Calculated properties

[LDA] trigonal CdGe3C2 (P3m1, no. 156), at 5 GPa: lowest optical phonon at the zone centre (negative if imaginary) = 63.49 cm⁻¹
[PET-MAD-S 1.6 (machine-learned potential)] ZrTi3Ag4 (P4mm): lowest optical phonon at the zone centre (negative if imaginary) = 54.82 cm⁻¹
[PBEsol] rhombohedral La2CoGa (R3m, no. 160): lowest optical phonon at the zone centre (negative if imaginary) = 103.0 cm⁻¹
[HSE06] orthorhombic NbW3 (Immm, no. 71), at 8 GPa: lowest optical phonon at the zone centre (negative if imaginary) = 165.0 cm⁻¹
[LDA] GePTe3 (R-3): lowest optical phonon at the zone centre (negative if imaginary) = 52.73 cm⁻¹
[MACE-MPA-0 (machine-learned potential)] tetragonal Fe2AgGa3 (P4/mmm, no. 123) (remark: doubtful: it relaxed to a cell whose proportions differ from the given one's by over 8%): lowest optical phonon at the zone centre (negative if imaginary) = 49.74 cm⁻¹
[r2SCAN] trigonal In2AlNAs2 (P3m1, no. 156): lowest optical phonon at the zone centre (negative if imaginary) = 39.70 cm⁻¹
[HSE06] TiNbGe4 (F222): lowest optical phonon at the zone centre (negative if imaginary) = 99.50 cm⁻¹
[PBEsol] cubic CdSb2 (Pa-3, no. 205): lowest optical phonon at the zone centre (negative if imaginary) = 16.42 cm⁻¹
[HSE06] trigonal LaZrCo2Si2 (P-3m1, no. 164), -3% biaxial strain in the (0001) plane: lowest optical phonon at the zone centre (negative if imaginary) = 74.17 cm⁻¹
[rVV10] rhombohedral In5N4 (R-3m, no. 166), on the lattice of Sc5N4: lowest optical phonon at the zone centre (negative if imaginary) = 59.97 cm⁻¹
[HSE06] tetragonal HfPt2Cu (I4/mmm, no. 139): lowest optical phonon at the zone centre (negative if imaginary) = 117.4 cm⁻¹
[r²SCAN+rVV10] monoclinic HfTiS4 (C2/c, no. 15), on the lattice of HfZrS4: lowest optical phonon at the zone centre (negative if imaginary) = 35.91 cm⁻¹
[PET-OMat-S (machine-learned potential)] tetragonal RbNaLi2Se2 (P4mm, no. 99): lowest optical phonon at the zone centre (negative if imaginary) = 65.44 cm⁻¹
[PBEsol] tetragonal Bi2O2Se (I4/mmm, no. 139), +3.6% shear strain between [100] and [001]: lowest optical phonon at the zone centre (negative if imaginary) = 51.10 cm⁻¹, mean lattice thermal conductivity at 300 K = 2.715 W/(m K), lattice thermal conductivity across the c axis at 300 K = 3.270 W/(m K), lattice thermal conductivity along the c axis at 300 K = 1.603 W/(m K), mean lattice thermal conductivity at 300 K with a single isotope of each element = 2.734 W/(m K) [expt.: unstrained Bi2O2Se (I4/mmm): thermal conductivity 1 W/(m K) (polycrystal, 295 K, measured total); unstrained Bi2O2Se (I4/mmm): thermal conductivity 1.74 W/(m K) (single crystal, in the basal plane, 300 K, frequency-domain thermoreflectance), thermal conductivity 0.92 W/(m K) (single crystal, along c, 300 K, frequency-domain thermoreflectance)]
[PET-OMAD-S (machine-learned potential)] RbN3 (R-3m): lowest optical phonon at the zone centre (negative if imaginary) = 116.1 cm⁻¹
[r²SCAN+D4] rhombohedral SrMg2TeO6 (R-3, no. 148): lowest optical phonon at the zone centre (negative if imaginary) = 103.6 cm⁻¹, mean electronic relative permittivity = 3.190, long-wavelength refractive index (mean over directions) = 1.786, birefringence (extraordinary less ordinary index) = 0.049
[HSE06] tetragonal Rb2MgSiS4 (I-42m, no. 121): lowest optical phonon at the zone centre (negative if imaginary) = 44.53 cm⁻¹
[PBEsol] W2Ti (Cmcm): lowest optical phonon at the zone centre (negative if imaginary) = 120.9 cm⁻¹
[HSE06] hexagonal LuHgPb (P63/mmc, no. 194): lowest optical phonon at the zone centre (negative if imaginary) = -37.79 cm⁻¹
[PET-OMat-S (machine-learned potential)] tetragonal MnNbPt2 (P4/mmm, no. 123): lowest optical phonon at the zone centre (negative if imaginary) = 82.59 cm⁻¹
[rev-vdW-DF2] trigonal TeSbBr (P3m1, no. 156), on the lattice of TeAsBr: lowest optical phonon at the zone centre (negative if imaginary) = 87.30 cm⁻¹
[PBEsol] Ga2SbBi (I-42d), on the lattice of Al2SbBi: lowest optical phonon at the zone centre (negative if imaginary) = 39.07 cm⁻¹
[HSE06] orthorhombic K2SnGeTe4 (Fmm2, no. 42): lowest optical phonon at the zone centre (negative if imaginary) = 19.98 cm⁻¹